## As3In5S3 [Pmm2]
HSE results
calculated lowest direct bandgap: 1.00 eV

## Ir6TaW [P-6m2], biaxially strained by +2% in the (0001) plane
DFT-LDA results
calculated bandgap: 0.00 eV

## Li2TaNbOs2Si2 [P-4m2]
HSE results
calculated bandgap: 0.80 eV

## Al7Au4Sc3 [C2/m]
r²SCAN results
lightness in the CIE L*a*b* color space: 79
a* coordinate in CIELAB color space: 1
CIELAB b* (+ yellow, − blue): 4
metric chroma C*ab: 4

## a-Si33.5B6Ca3.4O12.6N44.5
r2SCAN+rVV10 results
remark: a learned potential made the glass
vibrational specific heat (harmonic, T = 500 K): 0.972 J/g·K
vibrational specific heat (harmonic, T = 600 K): 1.05 J/g·K

## I6Na2Po [I4/m]
LDA (VWN) results
calculated bandgap: 1.70 eV

## zinc(II) sulfide [P3m1], +2% biaxial strain parallel to (10-10), zero out-of-plane strain
HSE results
remark: without LO-TO splitting
highest phonon wavenumber at q = 0 (without LO–TO splitting): 329 cm^-1
observed: unstrained ZnS (F-43m): highest zone-centre phonon = 277.5 cm⁻¹ (16 K, Raman scattering)

## CuNSc3 [Imma]
r²SCAN results
density: 4.34 g cm⁻³
energy above the convex hull of competing phases: 1 meV/atom
atomization energy per atom: 5.15 eV atom⁻¹
total DOS at the Fermi energy: 0.70 per eV per atom

## copper diselenide [P63/mmc]
r²SCAN results
R at λ = 450 nm: 26 %
R at λ = 550 nm: 54 %
R at λ = 633 nm: 53 %
R at λ = 650 nm: 52 %

## C7H11NO5 [P-1]
r2SCAN+rVV10 results
calculated bandgap: 2.93 eV

## Y6Pt2Te3S [C2/m]
r2SCAN+rVV10 results
R at λ = 450 nm: 34 %
R at λ = 550 nm: 29 %
R at λ = 633 nm: 24 %
R at λ = 650 nm: 22 %

## ordered InP0.25As0.75 [Amm2]
PET-OMAD-S+D3(BJ) (machine-learned potential) results
bulk modulus K: 62 GPa